Calculations on monoclinic ordered Cs1.5Na0.5MgPb (Pm, no. 6) with r2SCAN meta-GGA yield a mean atomic volume of 46.1 Å³/atom. Calculations on hexagonal Ga1 Rh1 Ta1 (P-6m2, no. 187) with r2SCAN meta-GGA yield a mean atomic volume of 15.2 Å³/atom. With r²SCAN+D3(BJ), we obtain for Si2CO6 (C2) (+0.5% biaxial strain in the (001) plane) a mean atomic volume of 10.2 Å³/atom. Calculations on antiperovskite Li3SeH with DFT-LDA yield a mean atomic volume of 11.6 Å³/atom. Calculations on Li5Y3 (Amm2) with HSE06 hybrid DFT (remark: doubtful) yield a mean atomic volume of 25.5 Å³/atom. With BLYP, we obtain for monoclinic ordered Si0.125Ge0.875 (Cm, no. 8) a mean atomic volume of 25.2 Å³/atom. With r²SCAN+D4, we obtain for CdS (P63/mmc) a mean atomic volume of 23.9 Å³/atom. Measurements on CdS (F-43m) find a volume of 24.81 Å³/atom (diffraction). Calculations on IrPdAs (P4/nmm) with r2SCAN meta-GGA yield a mean atomic volume of 15.9 Å³/atom. With r²SCAN+rVV10, we obtain for orthorhombic C4 Hf1 Si3 (Amm2, no. 38) (Amm2-type ordering) a mean atomic volume of 11.7 Å³/atom. With r2SCAN meta-GGA, we obtain for monoclinic B1 La2 N3 Zn2 (Pc, no. 7) a mean atomic volume of 15.2 Å³/atom. With r2SCAN meta-GGA, we obtain for tetragonal Al3 La2 Pd4 Zn1 (P-4m2, no. 115) a mean atomic volume of 19.7 Å³/atom. Calculations on tetragonal C2 Hf3 N2 Nb1 (P4mm, no. 99) with SCAN yield a mean atomic volume of 11.6 Å³/atom. Calculations on Au2Zn3Cu3 (Pmmn) (2 + 2 superlattice) with DFT (PBEsol) yield a mean atomic volume of 13.7 Å³/atom. With r2SCAN meta-GGA, we obtain for triclinic F6 H1 Sn1 Tl1 (P1, no. 1) a mean atomic volume of 15.8 Å³/atom. With r2SCAN meta-GGA, we obtain for rhombohedral Cu1 Fe1 H6 Li3 (R-3m, no. 166) a mean atomic volume of 8.4 Å³/atom. With r2SCAN meta-GGA, we obtain for hexagonal In1 Mg1 Zn1 (P6_3/mmc, no. 194) a mean atomic volume of 20.1 Å³/atom.